Computed values

| crystal | symmetry | case | measured | functional | remark | mean electron effective mass [m_e] |
|---|---|---|---|---|---|---|
| indium aluminum oxide (InAlO3) | R3m, no. 160 | +2.4% biaxial strain in the (0001) plane, other dimensions held | - | PW91 | - | 0.22 |
| beta-BiI | C2/m | - | electron mass 0.15 m_e (2.6e+18 carriers per cm³, in the basal plane, Shubnikov-de Haas cyclotron mass) | r²SCAN | - | 0.22 |
| rock-salt CsCl | - | - | - | r²SCAN | - | 0.42 |
| zinc-blende AlP | F-43m, no. 216 | - | - | PBE | - | 0.33 |
| ordered ZnS0.5Te0.5 | P-4m2, no. 115 | +1.2% biaxial strain in the (001) plane | - | optB86b-vdW | - | 0.12 |
| MgZn3Te4 | I-42m | - | - | PBE | - | 0.09 |
| Tl3VO4 | Imm2 | - | - | r²SCAN | - | 1.07 |
| Al3P2Sb | I-4m2, no. 119 | +0.8% biaxial strain in the (001) plane | - | PBE+D3 | - | 0.35 |
| rock-salt SrS | - | -0.75% biaxial strain in the (001) plane | - | PBE+D3(BJ) | doubtful | 0.41 |
| titanium nickel silicide (TiNiSi) | F-43m, no. 216 | - | - | WC | - | 0.85 |
| LiBO2 | I-42d | - | - | r²SCAN | - | 0.54 |
| ZnTiN2 | Pmc21 | - | - | r²SCAN | - | 1.28 |
| BiCl3 | P6322 | - | - | r2SCAN+D4 | - | 0.54 |
| cristobalite-type BPO4 | - | - | - | PBEsol | - | 0.58 |
| antifluorite Li2S | - | - | - | AM05 | - | 0.40 |
| Cs2AgSbCl6 double perovskite | - | at 6 GPa | - | LDA | - | 0.34 |
| LiOH | P4/nmm, no. 129 | - | - | r2SCAN+D4 | - | 0.69 |
| ordered Ge0.5Si0.5C | R3m, no. 160 | +0.8% biaxial strain in the (0001) plane | - | PBE | - | 0.31 |
| sodium indium oxide (NaInO2) | P6_3/mmc, no. 194 | - | - | SCAN | - | 0.27 |
| lithium tantalum oxide (Li5TaO5) | C2/m, no. 12 | - | - | r²SCAN | - | 1.20 |
| B2AsSb | R3m, no. 160 | +3% uniaxial strain along [0001], other dimensions held | - | LDA | - | 0.29 |
| barium titanium sulfide (BaTiS3) | P6_3mc, no. 186 | - | - | r2SCAN+rVV10 | - | 0.68 |
| α-LiAlO2 | - | - | - | PBE | - | 0.52 |
| Cd2P2Se6 | R-3 | - | - | r²SCAN | - | 0.22 |